xenotime holmium phosphate; optB86b-vdW; bulk modulus 154 GPa; vs experiment: bulk modulus = 152 GPa (zircon, single crystal, 300 K, high-pressure single-crystal XRD)
Sr2PdAu3Ge4 in P-4m2; DFT (r2SCAN); electrons per atom (filled shells, Ge 4p) 3.1; band centre from the Fermi level (filled shells, Ge 4p) -3.21 eV
F-43m BN(110) on Pbca HfO2(011), fit 2; r²SCAN+rVV10 with HSE06 band edges; valence offset (film less substrate) 0.867 eV; conduction offset (film less substrate) 0.650 eV
ordered ScHf$_{1.5}$Zr$_{0.5}$ in C2/c, no. 15; DFT (r2SCAN); volume 23.1 Å³/atom
Ba$_2$Sr(PO$_4$)$_2$ in R$\bar{3}$m, no. 166, holes; HSE06 + spin-orbit coupling; Seebeck coefficient at 900 K (doping 1e+18 per cm³) 816 μV/K; Seebeck coefficient at 900 K (doping 1e+19 per cm³) 617 μV/K; Seebeck coefficient at 900 K (doping 1e+20 per cm³) 419 μV/K; Seebeck coefficient at 900 K (doping 1e+21 per cm³) 224 μV/K
Hf$_5$Ni$_2$Pt in Ibam, no. 72; DFT (r2SCAN); states at the Fermi level per eV per atom of its element (Hf 5d) 1.05; states at the Fermi level per eV per atom of its element (Ni 3d) 0.53; states at the Fermi level per eV per atom of its element (Pt 5d) 0.24
TaIr$_7$ in Fm$\bar{3}$m, no. 225; PET-MAD-S 1.6 (machine-learned potential) (remark: without LO-TO splitting); top optical phonon 203 cm-1
orthorhombic Sr$_2$VO$_4$; r²SCAN+U shifted to the HSE06 gap; refractive index at 589 nm (along a) 1.95; refractive index at 589 nm (along b) 1.95; refractive index at 589 nm (along c) 1.94
Ag$_2$AuF$_8$ in C2/m, no. 12; DFT (r2SCAN); interband ε2 (0.5 eV) 10; interband ε2 (0.75 eV) 3.3; interband ε2 (1 eV) 2.6; interband ε2 (1.25 eV) 9.3; interband ε2 (1.5 eV) 12; interband ε2 (2 eV) 9.9
AlB$_3$P$_2$Sb$_2$ in Cmm2, no. 35; DFT (r2SCAN) (remark: doubtful: differences from other cells or methods may come from unequal k-meshes, smearings or other settings); mean linear thermal expansion coefficient at 300 K 5.100 10⁻⁶/K; mean Grüneisen parameter at 300 K 0.860
CaSnTe2 in P4/mmm; DFT-PBEsol (remark: doubtful: the gap is so narrow that the bands may be inverted); hole mass (harmonic mean over directions) 0.038 m_e
U$_4$Tc$_7$Si$_6$ in Im$\bar{3}$m, no. 229; DFT (r2SCAN); field gradient Vzz (Si) 0.66 ×10²¹ V/m²; field gradient's asymmetry (Si) 0.00